[r²SCAN+rVV10] MoSbO4 in Pna2_1: atomic volume = 13.0 Å^3/atom
[r²SCAN+rVV10] ThAc3Cs3Se8 in R-3m, 300 K: median mean free path (MFP) of heat-conducting phonons = 24 nm, median vg of heat-carrying phonons = 1.6 km/s, κ-weighted median phonon relaxation time = 14 ps
[HSE06 hybrid DFT] monoclinic hafnia, substitutional N impurity at the O site complexed with an interstitial H atom: metastable ε(+4/+3) − Ev = 1.02 eV, metastable Ec − ε(+4/+3) = 4.67 eV, metastable ε(+3/+2) − Ev = 0.82 eV, metastable Ec − ε(+3/+2) = 4.87 eV, metastable ε(+2/+1) − Ev = 2.01 eV, metastable Ec − ε(+2/+1) = 3.68 eV
[r²SCAN+rVV10] I4/mcm Cr5B3(101) on P-6m2 MoP(10-10): work of separation = 3.96 J m-2, shortest interfacial contact distance = 1.89 Å, work function of Cr5B3 minus that of MoP = -0.60 eV
[HSE06 hybrid DFT] MoYLa2O6 in P1 (remark: not the ground state): maximum atom-resolved spin moment = 2.012 Bohr magnetons, E_mix (ref. Y3MoO6 and La3MoO6, both R-3) = 11.25 meV per atom
[r2SCAN meta-GGA] AlScZn3O6 in R3m (remark: signs depend on the cell's orientation): piezoelectric stress coefficient e15 = -0.14 C/m², piezoelectric stress coefficient e22 = 0.11 C/m², piezoelectric stress coefficient e31 = -0.13 C/m², piezoelectric stress coefficient e33 = 0.29 C/m²
[r²SCAN+rVV10] ZrNiBa2S5 in Cmc2_1: energy above the convex hull = 55 meV per atom, atomization energy per atom = 5.22 eV/atom, ρ = 4.42 g/cc
[r2SCAN meta-GGA] MnCu3LiSe4 in P-43m: CIE 1976 lightness = 50, CIELAB red-green coordinate a* = -4, b* value = -9, C* (CIELAB color) = 10
[r2SCAN meta-GGA] PtIrW in Imm2: ω_log (r2SCAN) = 14.6 meV, clean-limit London penetration depth (r2SCAN) = 38 nm, ξ0 (clean limit, r2SCAN) = 516 nm, relative spread of the superconducting gap Δk across the Fermi surface in r2SCAN = 85 %, r2SCAN product λ⟨ω²⟩ of EPC constant and mean square phonon frequency = 124 meV²
[r²SCAN+rVV10] CdCl2 (cadmium(II) chloride) in R-3m: atomic volume = 24.7 Å^3/atom; vs observed: volume = 24.94 Å³/atom (diffraction)
[r²SCAN+U] PdCuK2F6 in I4/mmm: potassium 3p occupation number per atom = 6.0, normalized first moment of the occupied K 3p projected density of states about the VBM = -12.14 eV, copper 3d occupation number per atom = 9.1, normalized first moment of the occupied Cu 3d projected density of states about the VBM = -3.63 eV, palladium 4d occupation number per atom = 8.3, normalized first moment of the occupied Pd 4d projected density of states about the VBM = -2.01 eV
[DFT-LDA] NaBrF2 in P6_3/mmc, substitutional Cl impurity at the Br site, on 1 of 8 sublattice sites: substitution energy E_sub = 0.38 eV
[r²SCAN+rVV10] YTaO4 (−111)–Cu (001) interface (remark: this method failed a lab check: a work of adhesion's change between two substrates): work of separation = 0.92 J m-2, W_adh (upper limit 2 × metal surface energy) = 0.92 J m-2, contact angle = 123 °
[HSE06 + spin-orbit coupling] LiBr·H2O in Cmcm, p-type carriers: Seebeck coefficient S at T = 600 K and doping concentration 1e+18 cm⁻³ = 798 μV K⁻¹, Seebeck coefficient S at T = 600 K and doping concentration 1e+19 cm⁻³ = 600 μV K⁻¹, Seebeck coefficient S at T = 600 K and doping concentration 1e+20 cm⁻³ = 402 μV K⁻¹, Seebeck coefficient S at T = 600 K and doping concentration 1e+21 cm⁻³ = 212 μV K⁻¹
[r2SCAN meta-GGA] BaZnF4 (barium zinc fluoride) in Cmc2_1: one-dimensional r.m.s. amplitude of vibration of barium atoms at 298 K = 0.119 Å, one-dimensional r.m.s. amplitude of vibration of zinc atoms at 298 K = 0.092 Å, one-dimensional r.m.s. amplitude of vibration of fluorine atoms at 298 K = 0.130 Å
[r2SCAN meta-GGA] NpAm4O10 in I4/mmm: atomic volume = 13.0 Å^3/atom
[HSE06+D3] CdI2-type silicon disulfide: static relative permittivity = 10.5
[DFT-LDA] Re8U3Sc in P3m1: density of states N(E) averaged over approximately EF ± 0.4 eV = 1.718 states/eV per atom, spin polarization around the Fermi energy = 6.69 %, maximum atom-resolved spin moment = 0.653 Bohr magnetons
[HSE06 hybrid DFT] AlGa2InSb2As2 in Cm: frequency of the lowest Γ-point optical mode (negative values denote imaginary frequencies) = 50.07 cm-1
[r2SCAN meta-GGA] Pt2Mg5Y in Immm: elastic tensor component C44 = 18.0 GPa, elastic tensor component C55 = 39.6 GPa, elastic tensor component C66 = 46.4 GPa
[HISS+SOC] HfTi4S4Se6 in P3m1, -3.6% uniaxial strain along [1-100]: density of states N(E) averaged over approximately EF ± 0.4 eV = 0.134 states/eV per atom
[r²SCAN+rVV10] C6H8Ag5N3O11S2 in C2/m: mean net atomic charge of Ag from Bader analysis = 0.68 e, mean net atomic charge of C from Bader analysis = 0.16 e, mean net atomic charge of O from Bader analysis = -1.13 e, mean net atomic charge of N from Bader analysis = -0.46 e, mean net atomic charge of H from Bader analysis = 0.35 e, mean net atomic charge of S from Bader analysis = 3.33 e
[r2SCAN meta-GGA] Cu2Cd0.75Mn0.25GeS4 in Pmn2_1, substitutionally disordered alloy: mixing enthalpy ΔH_mix = 1.0 meV per atom, regular-solution interaction parameter = 0.041 eV per shared site, net spin magnetic moment per atom = 0.00 Bohr magnetons per atom, ρ = 4.51 g/cc, relative excess volume V^E/V_Vegard = 0.0 %
[r²SCAN + spin-orbit coupling] HgMgTe2 in R3m, p-type carriers (remark: The undoped crystal's own electrons and holes change the coefficient by 10 μV/K or more up to 10¹⁸ per cm³ at 600 K and up to 10¹⁹ at 900 K, and the second set's often at heavier doping and lower temperature too. Those values, of which some even have their sign reversed, hang on the gap, and on giving electrons and holes the same relaxation time. r2SCAN usually makes a gap too narrow. HSE06 gives these bands a gap of 0.74 eV): Seebeck coefficient S at T = 900 K and doping concentration 1e+18 cm⁻³ = -83 μV K⁻¹, Seebeck coefficient S at T = 900 K and doping concentration 1e+19 cm⁻³ = 350 μV K⁻¹, Seebeck coefficient S at T = 900 K and doping concentration 1e+20 cm⁻³ = 226 μV K⁻¹, Seebeck coefficient S at T = 900 K and doping concentration 1e+21 cm⁻³ = 85 μV K⁻¹